Computed values

r2SCAN+U+rVV10 predicts that Mg₃CoCl₈ in R3̄m (at 600 kelvin) has a frequency below which heat is carried in 100 nm grains (50%) of 63 cm-1 and a frequency below which heat is carried in 100 nm grains (90%) of 151 cm-1.
r2SCAN+rVV10 shifted to the HSE06 gap gives ZrIBr₂ in Ama2 an onset of direct absorption at 10 per μm of 0.96 eV and an efficiency of an ideal solar cell 0.5 μm thick by direct absorption of 20.1 %.
r²SCAN gives Sr₃Al₂Ge₂ in Immm a superconducting temperature at other mu star (0.10) of 0.00 K and a superconducting temperature at other mu star (0.16) of 0.00 K.
r²SCAN gives CaZnP in C2/m (+2% uniaxial strain along [010]) an energy relative to the unstrained cell of 2.003 meV/atom and a uniaxial stress, positive in tension of 1.479 GPa.
r²SCAN gives WPd₂ in Immm a states at the Fermi level per eV per atom of its element (W 5d) of 0.89 and a states at the Fermi level per eV per atom of its element (Pd 4d) of 0.27.
r2SCAN+rVV10 predicts that Ga2BiAs in I-42d (remark: without scattering by electrons) has a lattice thermal conductivity along a at 300 K by the Boltzmann equation in r2SCAN of 11.44 W/(m K), a lattice thermal conductivity along b at 300 K by the Boltzmann equation in r2SCAN of 11.44 W/(m K), a lattice thermal conductivity along c at 300 K by the Boltzmann equation in r2SCAN of 10.40 W/(m K), a mean lattice thermal conductivity with one isotope of each element at 300 K by the Boltzmann equation in r2SCAN of 11.14 W/(m K) and a lattice thermal conductivity in its best direction at 300 K by the Boltzmann equation in r2SCAN of 11.44 W/(m K).
r2SCAN, harmonic gives alpha-BaCu₂Se₂ a top of the phonon spectrum by r2SCAN of 197 cm⁻¹, a lowest frequency by r2SCAN among the waves that double the primitive cell (negative if imaginary) of 30.7 cm⁻¹ and a ratio of the lowest phonon gap's upper edge to its lower (1 if there is no gap) by r2SCAN of 1.
When Bi (R-3m) is measured, the volume is 35.07 Å³/atom (78 K, diffraction). r2SCAN+rVV10 predicts that Bi in Im-3m has a volume of 30.6 Å³ per atom.